- Cs3RbCu2P2 [Pm, No. 6], under biaxial strain of -1.2% in the (100) plane: r2SCAN (remark: doubtful) static permittivity 12.3
- AuTlSb [Pna21, No. 33]: Meep, on r2SCAN wire-grid extinction ratio at 365 nm 28.2 dB, wire-grid transmittance at 365 nm 70 %
- Sc3CS2 [C2/m, No. 12]: r2SCAN unscreened plasma energy of free electrons 4.00 eV, least unscreened plasma energy over polarisations 3.42 eV, lowest plasmon 1.42 eV, width of clear window above plasmon 0.00 eV, sunlight absorbed by an opaque piece 62 %, daylight through a 10 nm film 58 %
- LaUO2Cl2 [P4mm], at 600 K: r2SCAN+U median free path (heat carriers) 3.9 nm, median speed (heat carriers) 2.2 km/s, median lifetime (heat carriers) 2.1 ps
- GaAlF6 [R-3, No. 148], O substitutional on F: r2SCAN with HSE06 band edges zero phonon line (hole capture at charge -1) 4.99 eV, relaxation energy (hole capture at charge -1) 1.73 eV, mean phonon energy (hole capture at charge -1) 66 meV, lower bound on the Huang Rhys factor (hole capture at charge -1) 26.1, classical barrier to nonradiative capture (hole capture at charge -1) 1.53 eV, emission peak if radiative (hole capture at charge -1) 3.25 eV
- Mg5In4 [I4/mmm, No. 139]: r2SCAN field gradient Vzz (In) -3.61 ×10²¹ V/m², field gradient's asymmetry (In) 0.82, quadrupole coupling size (In) 67.3 MHz, highest NQR line (In) 10.6 MHz
- Na2Ba4W2O11 [Amm2, No. 38]: r2SCAN density 6.35 g/cm³
- FeBeSi [Pnma, No. 62]: r2SCAN energy of formation -0.24 eV/atom
- 6R-CaSi2: r2SCAN daylight through a 10 nm film 30 %, width of hyperbolic range 0.00 eV, mean interband ε2 from 800 to 2500 nm 2.6
- interface of CoSi2(001) on Si(001), with half a plane of Co: HSE06 (remark: an idealized interface; the same calculation in r2SCAN failed its lab check) electron barrier 0.81 eV, hole barrier 0.35 eV
- Ag4Se3 [I41/amd]: r2SCAN+D3(BJ) energy of formation 0.07 eV/atom
- NbCo2Al3 [P4/mmm], (110) surface, 6.0 Å film: PBEsol work function 4.59 eV
- CrNbO4 [C2/m, No. 12]: r2SCAN+U shear modulus 73 GPa, Young's modulus 192 GPa; vs experiment: CrNbO4 (alloy, P42/mnm): shear modulus 100 GPa, Young's modulus 253 GPa
- MgIn2SnAs4 [I-42m], Sn on In's site, in the growth that favours it most: r2SCAN+rVV10 with HSE06 band edges formation energy with Fermi level at valence band top (charge +1) -0.62 eV, formation energy with Fermi level at valence band top (charge 0) 0.29 eV
- CuGaMoO5 [P21/c, No. 14]: r2SCAN density 5.49 g/cm³, energy above competing phases 69 meV/atom, cohesive energy 5.05 eV/atom
- C8H8CuN10O4 [P21/c]: r2SCAN+rVV10 site moments (Cu) 0.69 μB
- CaCoPtGe2 [I-4m2, No. 119]: r2SCAN log moment slope with log volume 1.35, hydrostatic bulk modulus 99.6 GPa
- Y6CrSi2S14 [P1, No. 1]: r2SCAN computed least direct gap 0.62 eV
- MgMnSc2O6 [R-3, No. 148]: HSE06 computed band gap 3.99 eV
- P42/mnm GeO2(110) on Fd-3m C(110): r2SCAN+rVV10 with HSE06 band edges valence offset (film less substrate) -1.44 eV, conduction offset (film less substrate) -2.99 eV
- GeSi7 [Pmm2, No. 25], uniaxial [001] strain of +2%: MACE-MPA-0 (machine-learned potential) volume 20.9 Å³/atom
- ScO [P63/m, No. 176]: r2SCAN computed band gap 0.00 eV
- Zr2Ni6Si [C2/m]: r2SCAN electrons per atom (filled shells, Zr 4d) 3.2, band centre from the Fermi level (filled shells, Zr 4d) -2.72 eV, electrons per atom (filled shells, Ni 3d) 8.8, band centre from the Fermi level (filled shells, Ni 3d) -2.11 eV, electrons per atom (filled shells, Si 3p) 3.2, band centre from the Fermi level (filled shells, Si 3p) -4.52 eV
- Li2MgZnN2 [R3m, No. 160], [11-20]–[1-100] shear strain: +4.5%: r2SCAN+D4 lowest optical phonon at the zone centre (negative if imaginary) 199.1 cm⁻¹, mean electronic relative permittivity 5.288, long-wavelength refractive index (mean over directions) 2.300
- KEuBr3 [Cmcm, No. 63]: r2SCAN+rVV10 mean electron mass 0.71 m_e
- VMnGa [I4mm, No. 107], uniaxial [001] strain of -0.75%: PET-OMat-S (machine-learned potential) volume 12.8 Å³/atom
- ZrAu2Ga [Fm-3m, No. 225]: PBEsol lowest optical phonon at the zone centre (negative if imaginary) 86.15 cm⁻¹
- PbSn3S4 [Pm, No. 6]: HSE06 computed least direct gap 1.15 eV, computed band gap with spin-orbit coupling 0.72 eV, computed least direct gap with spin-orbit coupling 1.02 eV
- SrCa2Pt2 [Cmc21, No. 36]: r2SCAN volume 26.9 Å³/atom
- Ba3Bi2(PO4)4 [C2/c], (100) surface, ending in half a plane of Ba over O, from the bulk band edges: HSE06 surface ionization energy 5.67 eV
- ScSnNbO6 [P42nm, No. 102], negative charge carriers (e⁻): HSE06 + spin-orbit coupling Seebeck coefficient at 300 K (doping 1e+18 per cm³) -523 μV/K, Seebeck coefficient at 300 K (doping 1e+19 per cm³) -327 μV/K, Seebeck coefficient at 300 K (doping 1e+20 per cm³) -148 μV/K, Seebeck coefficient at 300 K (doping 1e+21 per cm³) -44 μV/K
- VPt2Se5Te [P3m1, No. 156]: LDA net moment 0.14 μB/atom